First-principles data

| Crystal | Space group | Case | Theory | Remark | Result | measured |
|---|---|---|---|---|---|---|
| monoclinic CaAlTaO5 | #15 | - | r²SCAN | - | atomic volume 12.6 Å^3/atom | CaAlTaO5 (P21/c): volume 12.47 Å³/atom (170 K, diffraction) |
| orthorhombic Lu2Ir3Si5 | #72 | - | r²SCAN | - | ⟨V_Bader⟩(Lu) 13.9 Å³; ⟨V_Bader⟩(Ir) 24.0 Å³; ⟨V_Bader⟩(Si) 12.3 Å³ | - |
| BaCaMgAs2 | Cmc21 | at 300 K | r2SCAN+rVV10 | - | κ_lat 2.3 W m⁻¹ K⁻¹; lattice thermal conductivity without isotope scattering 2.3 W m⁻¹ K⁻¹; lattice thermal conductivity including grain-boundary scattering (100 nm grains) 1.6 W m⁻¹ K⁻¹; lattice thermal diffusivity αL 1.6 mm²/s; isochoric heat capacity per unit volume 1.41 MJ/(m³ K); heat-capacity-weighted anharmonic linewidth-to-frequency ratio in percent 1.5 | - |
| rhombohedral CaHf(SO4)3 | #161 | - | HSE06 | - | theoretical minimum direct band gap 6.72 eV; theoretical band gap with SOC 6.63 eV; theoretical min. direct gap (incl. SOC) 6.63 eV | - |
| monoclinic C16H12CuN4O4 | #15 | - | r2SCAN+rVV10 | - | elastic tensor component C11 24.5 GPa; elastic tensor component C12 8.2 GPa; elastic tensor component C13 5.7 GPa; elastic tensor component C22 17.1 GPa; elastic tensor component C23 10.1 GPa; elastic tensor component C33 14.9 GPa | - |
| tetragonal Te3Se | #123 | - | r2SCAN+rVV10 | - | electronic density of states N(EF) with SO coupling 0.53 per eV per atom | - |
| rhombohedral ZnNi2SeO6 | #148 | temperature: 300 | r2SCAN+U | without scattering by spins | lattice thermal conductivity along the most conductive direction at 300 K (BTE, r2SCAN+U) 7.72 W m⁻¹ K⁻¹; average κL at 300 K without isotope scattering (r2SCAN+U, phonon BTE) 6.09 W m⁻¹ K⁻¹; κph,a (300 K, r2SCAN+U BTE) 7.72 W m⁻¹ K⁻¹; lattice contribution to the thermal conductivity along b at 300 K (Peierls–Boltzmann equation, r2SCAN with a Hubbard U correction) 7.72 W m⁻¹ K⁻¹; r²SCAN+U Boltzmann transport lattice thermal conductivity κ_lat along [001] at 300 K 2.51 W m⁻¹ K⁻¹ | - |
| 5H-CaAlSi | - | - | r²SCAN | In frozen waves, with the same functional and other k-points, the mode nearest to the one at 17 cm⁻¹ lies at 39, so that frequency is doubtful | pressure shift rate of the highest-frequency vibrational mode 6.2 cm-1/GPa; Grüneisen parameter of the highest-frequency mode 0.71; minimum mode Grüneisen parameter γ_min (ω ≥ 50 cm-1) 0.7; modulus of volume elasticity 52 GPa | - |
| monoclinic K2TiOSe2 | #12 | - | r2SCAN+rVV10 shifted to the HSE06 gap | - | refractive index extrapolated to infinite wavelength 1.99; ε_inf 3.96; real refractive index (589 nm) 2.11; optical anisotropy Δn in the long-wavelength limit 0.356; refractive-index anisotropy at 589 nm 0.457; Vd 9.6 | - |
| tetragonal Zr5IrGa2 | #139 | - | r²SCAN | - | bulk modulus B0 125 GPa | - |
| ZrIrGa2 | Cmcm | neutral B interstitial, 32-atom cell | HISS | - | average DOS within approximately ±0.4 eV of the Fermi level 0.273 states/eV per atom | - |
| tetragonal Sc5Ni2Te | #140 | - | r²SCAN | - | EFG Vzz (Ni) 5.68 ×10²¹ V/m²; asymmetry parameter of the electric field gradient at Ni 0.24; size of the Ni NMR quadrupolar coupling CQ 22.3 MHz; highest Ni NQR frequency 11.2 MHz; EFG Vzz (Te) 8.68 ×10²¹ V/m²; asymmetry parameter of the electric field gradient at Te 0.00 | - |
| As (0001)/monolayer GeSe junction | - | - | r2SCAN+rVV10 with HSE06 band edges | this method failed a lab check: a barrier's change between two contacts, against spectra | ΦBn 1.182 eV; ΦBp 0.688 eV | - |
| Rb2UTaS6 | R-3m | - | r2SCAN+rVV10 | - | average Rb Bader charge 0.85 e; average U Bader charge 2.12 e; average Ta Bader charge 2.23 e; average S Bader charge -1.01 e | - |
| orthorhombic SrPd2Si | #63 | - | r²SCAN | - | ⟨V_Bader⟩(Sr) 19.8 Å³; ⟨V_Bader⟩(Pd) 23.6 Å³; ⟨V_Bader⟩(Si) 15.9 Å³ | - |
| orthorhombic Cu2MoO6 | #60 | - | r2SCAN+rVV10 | - | theoretical E_gap 0.46 eV | - |
| tetragonal K2MnH5 | #123 | - | r²SCAN | - | energy separation to the next valence band of the same spin 2.93 eV | - |
| monoclinic Sr2Co2CP2 | #12 | - | HSE06 | - | max. abs. magnetic moment per Co atom (within atomic spheres) 1.53 μB | - |
| rhombohedral IrPt | #166 | - | SCAN | - | atomic volume 14.2 Å^3/atom | - |
| CuZn2AlS4 | I-42m | interstitial H | r2SCAN with HSE06 band edges | - | ZPL position for electron capture by a center of charge 0 1.58 eV; structural relaxation energy after a defect of charge 0 captures an electron 0.93 eV; average vibrational quantum for electron capture by a centre of charge 0 74 meV; configuration-coordinate crossing-point barrier for electron capture by the 0 charge state 0.11 eV | - |
| Y4O4I3Br | Cm | - | DD-r2SCANH+SOC | - | theoretical E_gap 5.05 eV | - |
| tetragonal YNi4Sn6 | #121 | - | optPBE-vdW | - | average DOS within approximately ±0.4 eV of the Fermi level 0.562 states/eV per atom | - |
| ScHf2AuN | P4/mmm | - | r²SCAN | - | Sc 3d projected DOS at the Fermi level (states/eV per Sc atom) 0.39; Hf 5d projected DOS at the Fermi level (states/eV per Hf atom) 0.50; Au 5d projected DOS at the Fermi level (states/eV per Au atom) 0.13; N 2p projected DOS at the Fermi level (states/eV per N atom) 0.039 | - |
| triclinic C4H12N10O8 | #2 | - | r2SCAN+rVV10 | - | 2p orbital population per C atom (occupied states) 2.1; VBM-referenced center of mass of the occupied C 2p partial DOS -6.11 eV; 1s orbital population per H atom (occupied states) 0.4; VBM-referenced center of mass of the occupied H 1s partial DOS -7.57 eV; 2p orbital population per O atom (occupied states) 4.6; VBM-referenced center of mass of the occupied O 2p partial DOS -3.93 eV | - |
| orthorhombic ordered In0.2Al0.8Sb | #44 | Pm_In | r2SCAN+rVV10 with HSE06 band edges | - | number of unpaired spins in the 0 charge state (4f electrons not counted) 0.00; number of unpaired spins in the -1 charge state (4f electrons not counted) 1 | - |
| AcFe2H6 | P6/mmm | - | r²SCAN | - | atomic volume 9.4 Å^3/atom | - |
| triclinic CsLaSn4S10 | #2 | - | r2SCAN+rVV10 | - | shear modulus 17 GPa; Young's modulus E 44 GPa | - |
| tetragonal Ac2CuO4 | #139 | - | r²SCAN | - | energy separation to the next valence band of the same spin 0.21 eV | - |
| orthorhombic gadolinium orthochromite | - | - | r2SCAN+U | - | √⟨u_a²⟩ of Gd at 298 K 0.062 Å; u_rms(Gd) along b at 298 K 0.064 Å; 298 K rms displacement ⟨u_c²⟩^(1/2) of gadolinium atoms 0.065 Å; √⟨u_a²⟩ of Cr at 298 K 0.053 Å; u_rms(Cr) along b at 298 K 0.052 Å; 298 K rms displacement ⟨u_c²⟩^(1/2) of chromium atoms 0.053 Å | - |
| orthorhombic C6H6MnO6S | #62 | - | r2SCAN+rVV10 | - | energy above hull (E_hull) 133 meV per atom; cohesive energy (E_coh) 4.99 eV/atom; density 2.00 g/cc | - |
| monoclinic Tl2In3Br8 | #12 | - | r2SCAN+rVV10 | - | electronic density of states N(EF) with SO coupling 0.21 per eV per atom | - |
| tetragonal Mo2Ir3Zn | #123 | - | r²SCAN | - | asymmetry parameter of the electric field gradient at Mo 0.00; EFG Vzz (Zn) -0.19 ×10²¹ V/m²; asymmetry parameter of the electric field gradient at Zn 0.00 | - |